Computed values

Q: What does r2SCAN meta-GGA give for tetragonal Al4CoGe2Sc2 in I4/mmm?
A: The ħω_p is 3.01 eV, the RMS Fermi velocity is 5.08 ×10⁵ m/s, the figure of merit ρ0λ is 28.3 ×10⁻¹⁶ Ω m², the smallest intraband plasma frequency is 1.87 eV, the maximum plasma frequency is 3.45 eV and the resistivity scaling figure of merit ρλ for the best axis is 21.5 ×10⁻¹⁶ Ω m².

Task: estimate the PBEsol + SOC result for hexagonal C2InSnZr4 in P-6m2.
Answer: ħΩ_p 3.7 eV, square root of the mean-square Fermi velocity 0.54 ×10⁶ m/s, logarithmic average phonon frequency ω_log 20 meV, coupling-weighted RMS phonon energy 31 meV, Eliashberg function moment 2∫ω α²F(ω) dω 230 meV² and energy below which phonons contribute 50% of the EPC constant λ 21 meV

Task: estimate the r2SCAN+U result for orthorhombic AgF8GaNi2 in Cmmm.
Answer: number of electrons in occupied 4d states per Ag atom 9.9, centroid of the occupied Ag 4d PDOS (E_VBM = 0) -1.16 eV, number of electrons in occupied 3d states per Ni atom 8.1, centroid of the occupied Ni 3d PDOS (E_VBM = 0) -4.35 eV, number of electrons in occupied 4s states per Ga atom 0.4 and centroid of the occupied Ga 4s PDOS (E_VBM = 0) -9.15 eV

Q: What does r2SCAN with HSE06 band edges give for Ho substituting for Ag in tetragonal AgCuIn2S4 in I-42m (in the growth regime where the defect forms most readily) (remark: further charges may be stable)?
A: The formation energy (EF = Eg/2) is 1.54 eV.

Q: What does r2SCAN meta-GGA give for monoclinic RhRu3 in P2_1/m?
A: The volume per atom is 13.5 A^3/atom.

Task: estimate the HSE06 hybrid DFT result for the Be-vacancy pair (Be_{B}–V_{B}) in cubic boron nitride (remark: Be_B–v_B(-3) may not be converged; Be_B–v_B can rearrange into a lower defect).
Answer: (-3/-2) defect level above the top of the valence band 3.37 eV and (-3/-2) defect level below the bottom of the conduction band 2.43 eV

Q: What does r2SCAN+rVV10 with HSE06 band edges give for Cl substituting for S in orthorhombic BaS3Te in Pnma (Wyckoff position 4c at (0.13, 0.25, 0.56), growth conditions giving the defect its lowest formation energy)?
A: The E_form at the VBM (q = +1) is -0.22 eV, the E_form at the VBM (q = 0) is 1.17 eV and the E_form at the VBM (q = -1) is 2.84 eV.

Q: What does r2SCAN with HSE06 band edges give for Li substituting for Be in tetragonal ordered BeSe0.5S0.5 in I-42d (in the growth regime where the defect forms most readily) (remark: further charges may be stable)?
A: The E_form at the VBM (q = 0) is 1.52 eV and the E_form at the VBM (q = -1) is 2.19 eV.

Task: estimate the DFT (PBEsol) result for AgInS2 in R-3m.
Answer: crystal density 6.215 g cm⁻³, avg. NN distance rNN 2.661 Å, lattice parameter a 3.761 Å, cell length c 18.77 Å and mean distance between the silver site and the 6 closest atoms 2.707 Å
As measured, it has a = 3.772, c = 19.349 Å (293 K, synchrotron powder X-ray diffraction). As measured, AgInS2 (chalcopyrite, I-42d) has a density of 5 g/cm³ (low-temperature form).

Q: What does r2SCAN+U give for K2Mo3O10 in C2/c?
A: The crystal density is 3.57 g cm⁻³ and the decomposition energy (negative if stable) is -3 meV per atom.
Measurements on it find a density of 3.6 g/cm³ (single crystal, experimental density, direct density measurement).

Task: estimate the r2SCAN + SOC result for holes in LaMg3Bi3 in R-3 (remark: The undoped crystal's own electrons and holes change the coefficient by 10 μV/K or more up to 10¹⁸ per cm³ at 600 K and up to 10¹⁹ at 900 K, and the second set's often at heavier doping and lower temperature too. Those values hang on the gap, and on giving electrons and holes the same relaxation time. r2SCAN usually makes a gap too narrow. HSE06 gives these bands a gap of 0.48 eV).
Answer: Seebeck coefficient S at T = 300 K and doping concentration 1e+18 cm⁻³ 437 μV/K, Seebeck coefficient S at T = 300 K and doping concentration 1e+19 cm⁻³ 243 μV/K, Seebeck coefficient S at T = 300 K and doping concentration 1e+20 cm⁻³ 82 μV/K and Seebeck coefficient S at T = 300 K and doping concentration 1e+21 cm⁻³ 22 μV/K

Task: estimate the HSE06 + SOC result for stannite Ag2CdGeSe4 in I-42m.
Answer: undoped electrical conductivity over relaxation time along the a axis at 600 K 0.0012 ×10¹⁸ per Ω m s, undoped electrical conductivity over relaxation time along the a axis at 900 K 0.035 ×10¹⁸ per Ω m s, σcc/τ at zero doping and T = 600 K 0.0011 ×10¹⁸ per Ω m s and σcc/τ at zero doping and T = 900 K 0.032 ×10¹⁸ per Ω m s

Q: What does mBJ give for ZnGa2SnN4 in I-4?
A: The electron effective mass is 0.19 m_0.

Task: estimate the r2SCAN meta-GGA result for Ti5GaSb2 in I4/mcm.
Answer: volume per atom 17.6 A^3/atom

Q: What does r2SCAN+rVV10 give for orthorhombic ordered Ge0.875Si0.125O2 in Cmmm?
A: The ΔHf is -2.03 eV per atom.

Q: What does r2SCAN meta-GGA give for a-ZrO2 covered by Y3Zr (remark: a learned potential made the glass)?
A: The vacuum work function of the separated metal slab is 3.102 eV.